r2SCAN predicts that Pd5In3 [Cmmm] has an E above hull of 4 meV per atom, an energy of cohesion of 4.04 eV per atom, a DOS at EF of 0.44 per eV per atom, a bare electronic specific heat coefficient γ of 8.24 mJ/(mol K²) and a density of 10.88 g cm⁻³.
r2SCAN gives PdSn2 a (V_compound − V_elements)/V_elements of -6.52 %, a ΔHf of -121.5 kJ/mol, a reaction energy for formation from competing phases of -7.2 kJ/mol, an elastic modulus of 89.1 GPa, a bulk elastic modulus of 93 GPa and a shear modulus (μ) of 33 GPa.
r2SCAN predicts that Fe5Rh [Cmmm] has an E above hull of 8 meV per atom, an energy of cohesion of 4.90 eV per atom, a DOS at EF of 0.48 per eV per atom, a bare electronic specific heat coefficient γ of 6.78 mJ/(mol K²) and a density of 8.59 g cm⁻³.
r²SCAN+rVV10 predicts that amorphous Hf-Zr-O (cation ratio Hf:Zr = 56:44) (remark: a learned potential made the glass) has a S_vib(300 K) of 2.36 k_B per atom and a zero-point vibrational energy (ZPVE) of 67.9 meV per atom.
r²SCAN+rVV10 predicts that thallium arsenic selenide (Tl3AsSe3) [R3m] has a heat capacity Cv at 50 K of 112.0 J/(mol K), a heat capacity Cv at 100 K of 147.0 J/(mol K), a heat capacity Cv at 200 K of 165.9 J/(mol K), a heat capacity Cv at 298 K of 170.1 J/(mol K), a heat capacity Cv at 600 K of 173.6 J/(mol K) and a heat capacity Cv at 1000 K of 174.3 J/(mol K). In experiments on Tl3AsSe3 (R3m), the heat capacity is 176 J/(mol K) (hexagonal, single crystal).
r2SCAN gives Mg3CdO4 [Pmn21] a heat capacity Cv at 50 K of 20.0 J/(mol K), a heat capacity Cv at 100 K of 53.6 J/(mol K), a heat capacity Cv at 200 K of 115.2 J/(mol K), a heat capacity Cv at 298 K of 150.4 J/(mol K), a heat capacity Cv at 600 K of 184.8 J/(mol K) and a heat capacity Cv at 1000 K of 194.4 J/(mol K).
r2SCAN predicts that LuRh3 [Pm-3m] has an E above hull of 14 meV per atom, an energy of cohesion of 5.74 eV per atom, a DOS at EF of 0.91 per eV per atom, a bare electronic specific heat coefficient γ of 8.52 mJ/(mol K²) and a density of 12.81 g cm⁻³.
r2SCAN gives Hf8MnCo2 [C2/m] an E above hull of 115 meV per atom, an energy of cohesion of 5.84 eV per atom, a DOS at EF of 0.72 per eV per atom, a bare electronic specific heat coefficient γ of 18.8 mJ/(mol K²), a density of 12.9 g cm⁻³ and a ΔHf (incl. SOC) of -0.067 eV per atom.
PBEsol gives MgZrIrGa [F-43m] a lowest ω_opt(Γ) (< 0 if imaginary) of 137.1 cm⁻¹, a directionally averaged linear coefficient of thermal expansion (CTE) at 300 K of 10.37 10⁻⁶/K, a mean Gruneisen parameter ⟨γ⟩ (300 K) of 1.980, an isobaric heat capacity Cp at T = 300 K of 94.20 J/(mol K), an absolute entropy at 298.15 K of 127.92 J/(mol K) and a linear birefringence (e-ray index minus o-ray index) of 0.000.
r²SCAN+rVV10 predicts that amorphous Al88Ti12 oxide (remark: a learned potential made the glass) has a S_vib(300 K) of 1.60 k_B per atom and a zero-point vibrational energy (ZPVE) of 89.4 meV per atom.
PBEsol+DMFT gives Nb2Fe [I4/mmm] a Sommerfeld constant of 16.242 mJ/(mol K²).
PBEsol predicts that AgLaF4 [P4/mmm] has an isobaric heat capacity Cp at T = 300 K of 142.68 J/(mol K), an absolute entropy at 298.15 K of 193.68 J/(mol K), a zero-frequency electronic refractive index (directional average) of 1.677 and a linear birefringence (e-ray index minus o-ray index) of -0.018.
r2SCAN predicts that CaHfPt2 [P4/mmm] has an E above hull of 11 meV per atom, an energy of cohesion of 6.04 eV per atom, a DOS at EF of 0.52 per eV per atom, a bare electronic specific heat coefficient γ of 4.92 mJ/(mol K²), a density of 12.63 g cm⁻³ and a ΔHf (incl. SOC) of -1.058 eV per atom.
r2SCAN predicts that β-yttrium trialuminide (YAl3) has a heat capacity Cv at 50 K of 14.0 J/(mol K), a heat capacity Cv at 100 K of 48.0 J/(mol K), a heat capacity Cv at 200 K of 80.4 J/(mol K), a heat capacity Cv at 298 K of 90.4 J/(mol K), a heat capacity Cv at 600 K of 97.2 J/(mol K) and a heat capacity Cv at 1000 K of 98.8 J/(mol K).
PBEsol+DMFT gives Co2In3 [P-3m1] a Sommerfeld constant of 24.135 mJ/(mol K²).
r2SCAN gives amorphous Mg–Zn–Ag (70 at.% Mg, 27 at.% Zn and 3 at.% Ag) (remark: a learned potential made the glass) an electronic density of states at the Fermi energy of 0.35 per eV per atom and a band-structure Sommerfeld coefficient γ_band of 0.99 ×10⁻⁴ k_B/K per atom.
LDA predicts that strontium oxide (SrO) [P63/mmc] (P63/mmc symmetry prior to optimization) has an absolute entropy at 298.15 K of 52.32 J/(mol K). As measured, SrO (cubic, Fm-3m) has a standard entropy of 55.5 J/(mol K) (298 K).
PBEsol+DMFT predicts that Ag3VSe4 [Ima2] has a Sommerfeld constant of 14.064 mJ/(mol K²).
r2SCAN gives AsPO5 [P212121] a V(300 K) of 11.39 Å3/atom, a ρ(300 K) of 3.87 g cm⁻³, a static-lattice bulk modulus of 114 GPa, a bulk modulus B at 0 K of 113 GPa, a bulk modulus B at 300 K of 113 GPa and an isobaric heat capacity at 300 K of 108.5 J/(mol K). Experimentally, AsPO5 (P212121) has a volume of 11.14 Å³/atom (diffraction).
r2SCAN predicts that PdAu4Zn [C2/m] has an E above hull of 32 meV per atom, an energy of cohesion of 3.39 eV per atom, a DOS at EF of 0.24 per eV per atom, a bare electronic specific heat coefficient γ of 3.42 mJ/(mol K²), a density of 16.16 g cm⁻³ and a ΔHf (incl. SOC) of -0.183 eV per atom.
r2SCAN predicts that ordered Mg0.8Zn0.2Rh [P4/mmm] has an E above hull of 3 meV per atom, an energy of cohesion of 4.01 eV per atom, a DOS at EF of 0.47 per eV per atom, a bare electronic specific heat coefficient γ of 2.24 mJ/(mol K²) and a density of 7.78 g cm⁻³.
r2SCAN predicts that TiNbGa [P63/mmc] has an E above hull of 0.0 meV per atom, an energy of cohesion of 5.12 eV per atom, a DOS at EF of 0.40 per eV per atom, a bare electronic specific heat coefficient γ of 2.82 mJ/(mol K²) and a density of 7.17 g cm⁻³.
PBEsol+DMFT gives Pd3Se4 [C2/m] a Sommerfeld constant of 7.371 mJ/(mol K²).
r2SCAN predicts that Hf2N [P-3m1] has an E above hull of 0.0 meV per atom, an energy of cohesion of 7.20 eV per atom, a DOS at EF of 0.71 per eV per atom, a bare electronic specific heat coefficient γ of 5.01 mJ/(mol K²), a density of 13.25 g cm⁻³ and a ΔHf (incl. SOC) of -1.365 eV per atom.
r2SCAN predicts that Ru2Ir3Zn [P4/mmm] has an E above hull of 24 meV per atom, an energy of cohesion of 6.00 eV per atom, a DOS at EF of 0.64 per eV per atom, a bare electronic specific heat coefficient γ of 9.06 mJ/(mol K²), a density of 16.85 g cm⁻³ and a ΔHf (incl. SOC) of -0.094 eV per atom.
r2SCAN gives CmSbS [P4/nmm] an E above hull of 18 meV per atom, an energy of cohesion of 4.65 eV per atom, a DOS at EF of 0.07 per eV per atom, a bare electronic specific heat coefficient γ of 0.20 ×10⁻⁴ k_B/K per atom, a density of 8.97 g cm⁻³ and a total magnetization of 0.00 μB per formula unit.
r²SCAN+rVV10 gives NpSbTe [P4/nmm] an E above hull of 0.0 meV per atom, an energy of cohesion of 4.52 eV per atom, a DOS at EF of 0.15 per eV per atom, a bare electronic specific heat coefficient γ of 1.05 mJ/(mol K²), a density of 9.28 g cm⁻³ and a ΔHf (incl. SOC) of -1.053 eV per atom.
r2SCAN gives ZrCoIrGa [F-43m] an E above hull of 35 meV per atom, an energy of cohesion of 5.76 eV per atom, a DOS at EF of 0.29 per eV per atom, a bare electronic specific heat coefficient γ of 2.76 mJ/(mol K²), a density of 11.31 g cm⁻³ and a ΔHf (incl. SOC) of -0.656 eV per atom.
r2SCAN predicts that Y8CoCu2 [C2/m] has an E above hull of 31 meV per atom, an energy of cohesion of 4.21 eV per atom, a DOS at EF of 0.67 per eV per atom, a bare electronic specific heat coefficient γ of 17.4 mJ/(mol K²) and a density of 5.24 g cm⁻³.
r2SCAN gives La2NiAg3 [Pmm2] an E above hull of 58 meV per atom, an energy of cohesion of 3.76 eV per atom, a DOS at EF of 0.75 per eV per atom, a bare electronic specific heat coefficient γ of 10.68 mJ/(mol K²) and a density of 7.74 g cm⁻³.
r²SCAN+rVV10 predicts that amorphous As–Te (47 at.% As and 53 at.% Te) (remark: a learned potential made the glass) has a S_vib(300 K) of 5.53 k_B per atom and a zero-point vibrational energy (ZPVE) of 21.4 meV per atom.
PBEsol+DMFT predicts that PdNi2Sn4 [R-3m] has a Sommerfeld constant of 6.356 mJ/(mol K²).